DFT results

HSE06 with spin–orbit coupling run on Ca2MgMoN4 [Pmn21], electrons finished: absolute Seebeck coefficient S(T = 600 K) at doping level N = 1e+18 cm⁻³ = -728 uV/K, absolute Seebeck coefficient S(T = 600 K) at doping level N = 1e+19 cm⁻³ = -530 uV/K, absolute Seebeck coefficient S(T = 600 K) at doping level N = 1e+20 cm⁻³ = -333 uV/K, absolute Seebeck coefficient S(T = 600 K) at doping level N = 1e+21 cm⁻³ = -145 uV/K
r2SCAN+rVV10 run on C11H12F3NO2 [P21] finished: shortest C–H bond length = 1.08 Å, shortest O–N bond length = 1.26 Å, shortest C–F bond length = 1.34 Å, C–C nearest-neighbor distance = 1.39 Å, shortest C–O bond length = 1.41 Å
hybrid DFT (HSE06) run on Cu6TiMoSe8 [P-42m] finished: calculated band-gap energy (incl. SOC) = 0.26 eV
DFT (r2SCAN) run on Lu3ScO6 [R-3] finished: dω_max/dP = 5.0 cm-1/GPa, −∂ln ν/∂ln V for the topmost phonon mode = 1.26, γ_min for phonon modes with ω ≥ 50 cm-1 = -0.3, K0 = 167 GPa
DFT (r2SCAN) run on Y2Cr2C3 [C2/m], (001) slab, Y-terminated, with C beneath finished: local moment on the chromium atoms nearest the surface = 0.37 μ_B
DFT (r2SCAN) run on Na2Ni2PdSe4 [C2/m] finished: mean interatomic distance between palladium and its 4 nearest neighbouring atoms = 2.469 Å, mean interatomic distance between nickel and its 4 nearest neighbouring atoms = 2.318 Å
r2SCAN+U run on MgCo2SbO6 [R3], T = 300 K finished: lattice thermal conductivity along the a axis = 16 W/m·K, phonon thermal conductivity along b = 16 W/m·K, lattice thermal conductivity along the c axis = 11 W/m·K
DFT (r2SCAN) run on MoFeP2 [P63/mmc] finished: magnetic moment per atom = 0.00 μB per atom
r2SCAN+rVV10 with HSE06 band edges run on R-3m KLaO2(0001) on Pna21 MgSiN2(100) finished: VBM of KLaO2 relative to MgSiN2 = 2.81 eV, CBM of KLaO2 relative to MgSiN2 = 2.35 eV
DFT (PBEsol) run on RbLi2As [R3m] finished: lowest zone-center optical phonon frequency (negative if imaginary) = 43.45 cm⁻¹, average lattice thermal conductivity at room temperature = 2.126 W/m·K, κL (⊥ c, 300 K) = 2.392 W/m·K, average κL at room temperature (isotopically pure) = 2.147 W/m·K
GW (G₀W₀@r2SCAN) run on SrCd2P2 [P-3m1] finished: calculated Eg (direct) = 1.50 eV, quasiparticle renormalization factor Z at the VBM = 0.76, quasi-particle pole strength at the conduction band bottom = 0.79, calculated band-gap energy (incl. SOC) = 1.49 eV, calculated lowest direct energy gap with spin–orbit effects = 1.49 eV; vs lab value: band gap 1.29 eV (a direct gap, at 298 K, by photoluminescence, on a powder)
r2SCAN+rVV10 run on Rb3BS3 [P21/c] finished: rms displacement u_rms of S along [100] at T = 298 K = 0.165 Å, root mean square displacement (RMSD) of S along the crystallographic b axis at 298 K = 0.160 Å, u_rms of S along c at 298 K = 0.144 Å
PET-OMat-S (machine-learned potential) run on In4AlAs3Sb2 [R3m], Bi_Sb (next to 4 In), 1/8 substitution finished: substitution energy = 0.41 eV
PET-OMAD-S (machine-learned potential) run on Sn6Ge3Si5 [R3m] finished: Hill shear modulus = 26.89 GPa, Young's modulus (Voigt–Reuss–Hill average) = 69.53 GPa, C11 = 92.75 GPa, C12 = 36.81 GPa, C13 = 33.96 GPa, C33 = 109.1 GPa
rev-vdW-DF2 run on orthorhombic OsB2 [Pmmn] finished: compression modulus = 315 GPa; vs lab value: bulk modulus 343 GPa (equation of state)
r2SCAN+U run on BaMn2Si2O7 [C2/c] finished: compression modulus = 67 GPa
r2SCAN+rVV10 run on MoSe2 (0001) [P63/mmc] covered by BeSe (110) [F-43m], lattice match 2 finished: work of separation (WoS) = 0.243 J m-2, shortest nearest-neighbor distance across the interface = 3.63 Å, interfacial dipole = -0.0885 eV
DFT (r2SCAN) run on ScNb9 [P4/m] finished: E_f = 0.06 eV atom⁻¹
DFT (r2SCAN) run on Pt3V on amorphous SiO2 (remark: a learned potential made the glass) finished: gate electrode EWF = 4.861 eV, vacuum work function of the electrode cleaved from the insulator = 5.028 eV, unrelaxed work of separation = 0.511 J m-2
r2SCAN shifted to the HSE06 gap run on K2AcReN4 [I-4] finished: static index of refraction (electronic only) = 2.21, ε∞ = 4.89, refractive index at 589 nm = 2.35, long-wavelength Δn = 0.059, optical birefringence at 589 nm = 0.081, V-number = 11
r2SCAN+U run on FeIn(BO3)2 [R-3], T = 600 K finished: cubic-to-harmonic force ratio in percent at classical thermal displacements = 18, four-phonon scattering as a percentage of all scattering of heat-carrying phonons = 7, coherence contribution to lattice thermal conductivity in percent = 7
DFT (r2SCAN) run on CaHfIr2Al [I-4m2] finished: interband ε2 at 0.5 eV = 41, interband ε2 at 0.75 eV = 31, interband ε2 at 1 eV = 24, interband ε2 at 1.25 eV = 22, interband ε2 at 1.5 eV = 16, interband ε2 at 2 eV = 16
DFT (r2SCAN) run on Sc2MgPt4Ga [P4/mmm] finished: spectral extent of optical hyperbolicity = 0.00 eV, average interband contribution to Im(ε) in the 800–2500 nm range = 32
DFT (r2SCAN) run on Ti2VNi9 [P4/mmm] finished: interband ε2 at 3 eV = 22, interband ε2 at 5 eV = 7.6